Calculated properties

## Heusler GaCo$_{2}$Fe, under 4.5 GPa
GGA-PBEsol results
magnetization M: 1.25 Bohr magnetons per atom
lab value: GaCo2Fe (Fm-3m) at ambient pressure: saturation moment per atom 1.26 μB